According to DFT (r2SCAN), Sr2Si (space group C2/m) (no spin) has a volume of 36.5 Å³ per atom. In experiments on Sr2Si (Pnma), the volume is 33.35 Å³/atom (diffraction).
According to DFT (r2SCAN), Li3AlN2 (space group Ia-3, cubic) (at 600 K) has a lattice thermal conductivity of 6.2 W/(m K), an isotopically pure lattice thermal conductivity of 6.3 W/(m K), a lattice thermal conductivity in 100 nm grains of 5.4 W/(m K), a lattice thermal diffusivity of 1.5 mm²/s, an isochoric heat capacity of 4.23 MJ/(m³ K) and a heat capacity weighted anharmonic linewidth percent of frequency of 3.1.
At the r2SCAN + spin-orbit coupling level, electrons in AgIn(SeO4)2 (space group C2/m) shows a Seebeck coefficient at 900 K (doping 1e+18 per cm³) of -524 μV/K, a Seebeck coefficient at 900 K (doping 1e+19 per cm³) of -328 μV/K and a Seebeck coefficient at 900 K (doping 1e+20 per cm³) of -148 μV/K.
At the DFT (r2SCAN) level, SbP3O9 (space group C2221, orthorhombic) shows an electrons per atom (filled shells, O 2p) of 5.0 and a band centre from the valence band top (filled shells, O 2p) of -3.33 eV.